DFT results

crystal & space group & case & functional & remark & result & observed \\
\hline
Mg3Sb2 & P-3m1 & -1.5% uniaxial strain along [11-20] & GW (G0W0@PBE) & - & theoretical bandgap 0.5 eV & unstrained Mg3Sb2 (P-3m1): band gap = 0.8 eV \\
rock-salt SrS & Fm$\bar{3}$m & P = 6 GPa & HSE06@PBE & - & theoretical bandgap 3.2 eV & SrS (face-centred cubic, Fm-3m) at ambient pressure: band gap = 4.3 eV \\
cubic CoO & Fm$\bar{3}$m & element: Co & PBEsol+U+V (U and V by linear response) & - & maximum local magnetic moment (PBEsol+U+V) 2.60 Bohr magnetons & - \\
CsCl-type CaTl & Pm-3m & - & LDA & - & ΔH$_{f}$ -0.6 eV atom⁻¹ & formation enthalpy = -163.2 kJ/mol \\
Na4CaSb2 & R-3m & - & r²SCAN+rVV10 & without LO-TO splitting & maximum zone-center phonon frequency (no LO-TO splitting) 224 cm^-1 & - \\
Ge2 Li4 N6 Sr3 & C2/m & - & r²SCAN & - & theoretical density 4.39 g/cm^3; energy relative to competing phases 35 meV per atom; cohesive energy of the solid 3.91 eV atom⁻¹ & - \\
Ga3 Nb1 O14 Ra3 Si2 & P321 & - & r²SCAN & - & ΔH$_{f}$ -2.8 eV atom⁻¹ & - \\
B20 RuSi & - & - & LDA & - & average volume per atom 13 Å³/atom & - \\
Al3 As2 P1 & I$\bar{4}$m2 & - & LDA & - & C$_{13}$ 60.12 GPa; C$_{33}$ 118.2 GPa; C$_{44}$ 56.72 GPa; polycrystalline Poisson's ratio ν (Hill average) 0.268; Vickers hardness predicted by an empirical model 6.593 GPa; v$_{L}$ (polycrystal) 6.391 km s⁻¹ & - \\
Ag2 K1 P1 & I4/mmm & - & r²SCAN, of the electrons alone, at long wavelengths & - & birefringence Δn 0.959; refraction index 3.001 & - \\
Cu1 O1 Rb1 & Cmcm & - & HSE06 & - & theoretical smallest direct gap 2.30 eV & - \\
Th5Bi3 & P63/mcm & - & PBEsol & - & average DOS within approximately ±0.4 eV of the Fermi level 1.216 states/eV per atom & - \\
Bi2 O2 S1 & Pnnm & - & r²SCAN & - & average volume per atom 18 Å³/atom & - \\
Ta & Im$\bar{3}$m & (001) slab, film thickness 5.0 Å & EAM (force field) & - & surface energy γ 2.0 J m⁻² & Ta (bcc, Im-3m): mean surface energy = 2.8 J/m² \\
cubic perovskite LiBaF$_{3}$ & - & +3% strain along [001], no Poisson relaxation & PBEsol & - & mean nearest-neighbor separation 2.153 angstrom; minimum first-shell distance around F 1.977 angstrom; longest F–neighbour distance in the first coordination sphere 2.037 angstrom & - \\
PdF3 & R-3c & - & a test of r²SCAN's magnetic order (no splitting calculated) & - & mean altermagnetic spin-splitting energy calculated with the HSE06 hybrid functional 0.000 eV & - \\
AlB2-type NbB$_{2}$ & P6/mmm & uniaxially strained by -1% along [0001] & PBEsol & - & basal-plane ρλ 6.366 10⁻¹⁶ Ω m²; ρλ product along [001] 5.702 10⁻¹⁶ Ω m²; energy relative to the unstrained structure 1.183 meV per atom; uniaxial tensile stress (negative in compression) -3.607 GPa & - \\
cubic perovskite PbTiO$_{3}$ & - & Pm-3m starting model & r²SCAN & doubtful: it includes the strain energy of another functional's geometry & energy relative to the P4mm phase 26.74 meV per atom & - \\
GaBP2 & P-4m2 & -0.5% biaxial strain in the (001) plane & PBEsol & - & C$_{33}$ 235.3 GPa; C$_{44}$ 101.0 GPa; energy relative to the unstrained structure 0.679 meV per atom; mean in-plane normal stress in the tension-positive convention -1.178 GPa; polycrystalline Poisson's ratio ν (Hill average) 0.217; v$_{L}$ (polycrystal) 7.789 km s⁻¹ & - \\
Al1 Cu1 Ti2 & P3m1 & - & r²SCAN+SOC & - & average volume per atom 15 Å³/atom & - \\
Ag4 F1 Ni1 O2 & R$\bar{3}$m & - & r²SCAN & - & theoretical density 8.72 g/cm^3; energy relative to competing phases 28 meV per atom; cohesive energy of the solid 3.53 eV atom⁻¹; N(E$_{F}$) 0.30 per eV per atom & - \\
La1 Se2 & P2$_{1}$/c & - & HSE06 & - & theoretical bandgap 0.7 eV & La1 Se2 (P21/c): band gap = 1.06 eV (film, optical transmission) \\
Ge2 Sb1 Sc1 Te5 & P3m1 & (0001) plane strained biaxially by -3% & HSE06 & - & theoretical bandgap 0.5 eV & - \\
Cs2 F6 In1 Na1 & Fm$\bar{3}$m & - & PBEsol & - & polycrystalline Poisson's ratio ν (Hill average) 0.281; v$_{L}$ (polycrystal) 3.650 km s⁻¹; transverse wave speed c$_{T}$ in a polycrystalline solid 2.016 km s⁻¹; θ$_{D}$^el 257.8 K & - \\
In1 S2 Ta1 & P2$_{1}$/m & - & r²SCAN+rVV10 & - & average volume per atom 21 Å³/atom & - \\
rock-salt ScAs & Fm-3m & - & PBEsol & - & average DOS within approximately ±0.2 eV of the Fermi level 0.138 states/eV per atom; modulus of rigidity (Hill average) 57.75 GPa; VRH-averaged elastic modulus E 143.6 GPa; C$_{11}$ 214.9 GPa; C$_{12}$ 32.23 GPa; C$_{44}$ 42.13 GPa & - \\
Cl1 In1 S1 & P2$_{1}$/m & temperature: 300, bands: hse06, carriers: electrons, doping: 19 & AMSET (r²SCAN's bands fitted to HSE06's, with spin-orbit coupling) & - & μ$_{e}$ (AMSET, 300 K) 54 cm² V⁻¹ s⁻¹; AMSET electron mobility along the second-best axis at room temperature 59 cm² V⁻¹ s⁻¹; POP share of the total electron scattering rate at room temperature (pure crystal) 99 %; electron POP scattering rate at room temperature (undoped crystal) 105.9 per ps; μ$_{e}$ (n = 10¹⁹ cm⁻³, 300 K, AMSET) 108 cm² V⁻¹ s⁻¹; AMSET n-type conductivity at room temperature for n = 10¹⁹ cm⁻³ 173 S/cm & - \\
Co2 O5 Sr2 & Cmmm & - & HSE06 & - & average volume per atom 13 Å³/atom & Co2 O5 Sr2 (Ima2): volume = 13.36 Å³/atom (diffraction) \\
C1 F1 La1 N2 & Cmcm & - & r²SCAN+rVV10 & - & net magnetization 0.0 Bohr magnetons per atom & - \\
Sb2 Se2 Te1 & R3m & 2D form, 1 monolayer & SevenNet-l3i5+D3(BJ) (machine-learned potential) & - & cleavage energy 0.5 J m⁻² & - \\
I2 Te2 Zn3 & P$\bar{4}$m2 & - & r²SCAN+D4 & - & average volume per atom 32 Å³/atom & - \\
O6 Pb2 Ti1 V1 & Pmm2 & - & r²SCAN+U & - & modulus of rigidity (G) 46 GPa; elastic modulus 114 GPa & - \\